Calculated properties

With r²SCAN, of the electrons alone, we obtain for calcium chlorite (space group Ccce) a birefringence of 0.090 and a refractive index of 1.750.
Calculations on elpasolite Cs2NaYBr6 (space group Fm-3m) with GGA-PBEsol yield a Poisson's ratio (Hill average) of 0.276, a longitudinal speed of sound in a polycrystal of 2.727 km/s, a transverse speed of sound in a polycrystal of 1.516 km/s and an elastic Debye temperature of 153.1 K.
With r²SCAN+U, we obtain for chromium(II,III) oxide (space group P1̄) a largest atomic moment of 3.01 μB, a magnetisation of 0.00 T and a lead of parallel spins over the best other order of -109 meV per magnetic atom.
Calculations on Li₈TeO₃ (space group Pm3̄m) with GGA-PBEsol yield a static dielectric constant of 93.6.
With GGA-PBEsol, we obtain for Hf₂C (space group R3̄m) a phonon-limited resistivity at 300 K along the best direction of 20.73 μΩ cm, a ratio of the highest to the lowest resistivity by direction of 1.55, a phonon-limited resistivity at 77 K by Ziman's formula of 3.46 μΩ cm, a rise of the phonon-limited resistivity with temperature at 300 K of 0.39 % per K, a Drude lifetime of the electrons at 300 K of 12.2 fs and a plasma energy in PBEsol of 4.13 eV.
Experiment gives MoSeS (Janus 1H monolayer, P3m1) an optical gap of 1.75 eV (monolayer, 77 K, photoluminescence). With HSE, we obtain for bulk Janus 3R-molybdenum sulfide selenide a calculated band gap of 1.37 eV.
With GGA-PBEsol, we obtain for Ca₂PBr (space group R3̄m) a lowest optical phonon at the zone centre (negative if imaginary) of 77.01 cm⁻¹, a mean electronic relative permittivity of 5.907, a mean lattice thermal conductivity at 300 K of 2.217 W/(m K), a lattice thermal conductivity across the c axis at 300 K of 2.561 W/(m K), a lattice thermal conductivity along the c axis at 300 K of 1.530 W/(m K) and a mean lattice thermal conductivity at 300 K with a single isotope of each element of 2.232 W/(m K).
Calculations on Cs₃Tl₄Ca₂Cl₁₁ (space group Imm2) with r²SCAN yield a formation energy of -1.96 eV/atom.
Calculations on MgHfCdB₃ (space group P3̄m1) with r²SCAN yield a phonon-limited resistivity at 300 K of 12.3 μΩ cm.
Calculations on Li6Ca2CdO6 (space group R-3) with r²SCAN yield a mean electron effective mass of 0.59 m_e.
With PBE+D3, we obtain for AuIn₂ (space group Fm3̄m) (under biaxial strain of +0.8% in the (001) plane) a density of states within about 0.2 eV of the Fermi level of 0.349 states/eV per atom, a mean Fermi velocity of 11.50 10⁵ m/s, an energy relative to the unstrained cell of 0.224 meV/atom and a mean in-plane stress, positive in tension of 0.445 GPa.
When SrI2 (Pbca) is measured, the formation enthalpy is -136.1 kcal/mol (298 K). Calculations on strontium iodide (space group Fm3̄m) with r²SCAN+rVV10 yield a formation energy of -1.89 eV/atom.
With r²SCAN+rVV10, we obtain for KMgBi (space group P4/nmm) a shear modulus of 15 GPa and a Young's modulus of 37 GPa.
With r²SCAN+rVV10, we obtain for LuAgOSe (space group R-3m) a density of 8.87 g/cm³, an energy above competing phases of 113 meV/atom and a cohesive energy of 5.39 eV/atom.
In the lab, TeI (α, P-1) shows a formation enthalpy of -7.95 kJ/mol (298.15 K, vapour pressure). Calculations on beta-tellurium monoiodide (space group C2/m) with optB86b-vdW yield a formation energy of -0.07 eV/atom.
Calculations on HgZn₂S₃ (space group I4̄m2) with PET-OMat-S (machine-learned potential) yield a shear modulus (Hill average) of 26.21 GPa, a Young's modulus (Hill average) of 68.74 GPa, an elastic constant C11 of 101.1 GPa, an elastic constant C12 of 28.55 GPa, an elastic constant C13 of 50.80 GPa and an elastic constant C33 of 85.28 GPa.